Computed values

Co8Ni (space group I4/mmm) was studied in PBEsol+DMFT, where its γ_el equals 140.04 mJ/(mol K²).

IrRhCoCu (space group P3m1) was studied in PBEsol+DMFT, where its γ_el equals 43.92 mJ/(mol K²).

monoclinic Mo1 Zn1 (space group #11) was studied in PBEsol+DMFT, where its γ_el equals 2.358 mJ/(mol K²).

trigonal O1 Ti6 (space group #162) (+1% uniaxial strain parallel to [11-20]) was studied in PBEsol+DMFT, where its γ_el equals 13.923 mJ/(mol K²).

PdCoPt4 (space group Pmmm) was studied in PBEsol+DMFT, where its γ_el equals 67.86 mJ/(mol K²).

Within PBEsol+DMFT, TiCo5Al4 (space group P4/mmm) is found to have a γ_el of 21.86 mJ/(mol K²).

Within PBEsol+DMFT, tetragonal Si1 Ti1 Zr1 (space group #129) is found to have a γ_el of 8.145 mJ/(mol K²).

orthorhombic Hf2 Ru1 Si2 (space group #71) was studied in PBEsol+DMFT, where its γ_el equals 5.630 mJ/(mol K²).

Within PBEsol+DMFT, Pd6SbTe2 (space group I4mm) (-0.5% biaxial strain in the (001) plane) is found to have a γ_el of 9.486 mJ/(mol K²).

BaCaCu4O6 (space group Pmm2) was studied in PBEsol+DMFT, where its γ_el equals 13.93 mJ/(mol K²).

monoclinic O2 Ru1 (space group #12) ((001) biaxial strain, ε = -0.5%) was studied in PBEsol+DMFT, where its γ_el equals 7.065 mJ/(mol K²). As measured, O2 Ru1 (P42/mnm) has a Sommerfeld coefficient of 5.13 mJ/(mol K²) (from 1.1 to 10 K, from the heat capacity, on a single crystal).

Within PBEsol+DMFT, tetragonal As2 Ca1 Co2 (space group #139) (at the lattice parameters of YCo2As2) is found to have a γ_el of 28.200 mJ/(mol K²).

orthorhombic Ni1 Pd1 Zn10 (space group #44) (+1.5% uniaxial strain parallel to [010]) was studied in PBEsol+DMFT, where its γ_el equals 8.65 mJ/(mol K²).

Within PBEsol+DMFT, tetragonal Fe3 Mn1 S4 (space group #111) is found to have a γ_el of 47.048 mJ/(mol K²).

Within PBEsol+DMFT, 2H-NbSe2 (space group #194) is found to have a γ_el of 8.388 mJ/(mol K²). Measurements on NbSe2 (P63/mmc) find a Sommerfeld coefficient of 19.08 mJ/(mol K²) (from 0.6 to 10 K, by relaxation calorimetry, on a single crystal).

TiCoCuNi (space group F-43m) (on the lattice of TiCoCuAl) was studied in PBEsol+DMFT, where its γ_el equals 17.364 mJ/(mol K²).